First-principles data

Ga3AlN3Sb [P3m1]
functional: PET-OMat-S (machine-learned potential)
lowest zone-center optical phonon frequency (negative if imaginary): 26.09 1/cm

LiCo4InO8 [F-43m], temperature: 300, mass of: In, mass: 69.7
functional: Boltzmann equation in PET-MAD, on a structure that the potential relaxed and DFT didn't, with In's mass set to 69.7
mean phonon thermal conductivity at 300 K from ML-potential Boltzmann transport with mass substitution on one element: 33.52 W m-1 K-1
κ_L along the highest-κ_L direction with one element's mass modified (BTE, MLIP, 300 K): 33.52 W m-1 K-1
lowest directional κ_L at 300 K from the phonon Boltzmann transport equation using a machine-learning interatomic potential, with one element's mass modified: 33.52 W m-1 K-1
lattice thermal conductivity anisotropy ratio κ_max/κ_min at 300 K (BTE, machine-learned potential, one element's mass changed): 1.00
isotopically pure κ_lat at 300 K (orientational average, phonon BTE, machine-learned force field, mass substitution on one element): 33.66 W m-1 K-1
average fractional linewidth Γ/ω at T = 300 K from the ML-potential phonon BTE with a fictitious mass for one atomic species: 0.50 %

AuBa2O4 [I4/mmm]
functional: DFT-PBEsol
formation energy: -1.73 eV per atom

Zn2HgTe3 [Cc]
functional: r2SCAN+rVV10
ΔE_hull: 4 meV/atom
cohesive energy: 2.34 eV per atom
density: 6.57 g/cc
formation enthalpy with spin-orbit coupling: -0.405 eV per atom

rhombohedral NbKO3 [R3m], -4.5% (11-20) biaxial strain
functional: DFT-r2SCAN
volume: 12.3 A^3/atom
measured: unstrained NbKO3 (P4mm): volume = 12.98 Å³/atom (diffraction)

Ga3MgY2 [Fmmm]
functional: DFT-r2SCAN
volume: 21.2 A^3/atom

IrTlRbCl6 [P312]
functional: r2SCAN+rVV10
ΔE_hull: 107 meV/atom
cohesive energy: 3.23 eV per atom
density: 4.13 g/cc
formation enthalpy with spin-orbit coupling: -1.152 eV per atom

CaB2O4 [P63]
functional: DFT-HSE06
calculated smallest direct gap: 7.83 eV

Na2CeCu2S4 [C2/m]
functional: DFT-r2SCAN
number of electrons in occupied 5d states per Ce atom: 2.3
number of electrons in occupied 4f states per Ce atom: 1.0
centroid of the occupied Ce 4f PDOS (E_VBM = 0): -1.34 eV
number of electrons in occupied 3d states per Cu atom: 9.7
centroid of the occupied Cu 3d PDOS (E_VBM = 0): -2.20 eV
number of electrons in occupied 3p states per S atom: 4.8

Sr3Fe2Cu2As4 [P2/c]
functional: DFT-r2SCAN
stiffness coefficient c46: 6.1 GPa

Rb2TeCl2F4 [I4/mmm]
functional: DFT-HSE06
calculated bandgap energy: 3.93 eV

Cr3Ta2B4 [P2_1/c]
functional: DFT-r2SCAN
number of electrons in occupied 5d states per Ta atom: 3.9
centroid of the occupied Ta 5d PDOS (E_F = 0): -3.84 eV
number of electrons in occupied 3d states per Cr atom: 5.1
centroid of the occupied Cr 3d PDOS (E_F = 0): -2.81 eV
number of electrons in occupied 2p states per B atom: 2.6
centroid of the occupied B 2p PDOS (E_F = 0): -4.50 eV